First-principles data

PtMo2S3Se3 in P3m1; r2SCAN+rVV10; energy of formation: -0.53 eV per atom
RhNbAs2 in Pnma, #62; r2SCAN; energy of formation: -0.65 eV per atom
VTa2ZrS8 in P2/m, #10; r2SCAN+D3(BJ); energy of formation: -1.37 eV per atom
PdIn in Pm-3m; revPBE+D3; energy of formation: -0.54 eV per atom [measured: formation enthalpy -122.8 kJ/mol (powder, 320 K, liquid-tin solution calorimetry)]
MgCuP in F-43m; r2SCAN; energy of formation: -0.45 eV per atom
HfBaSe3 in Cmcm, #63; MACE-MPA-0 (machine-learned potential); energy of formation: -1.57 eV per atom
HfSiGe5C7 in Cm, #8; r2SCAN; energy of formation: 0.19 eV per atom
Ag5PdMg4 in C2/m, #12; r2SCAN; energy of formation: -0.25 eV per atom
Bi2Ge3O9 in P63/m, #176; r2SCANh; energy of formation: -1.65 eV per atom
AlZnAu2Li in P3m1, #156; r2SCAN-L; energy of formation: -0.38 eV per atom
PaRbO3 in Pm-3m, #221; r2SCAN; energy of formation: -3.36 eV per atom
Hf7Ba2O16 in R-3, #148; r2SCAN; energy of formation: -3.70 eV per atom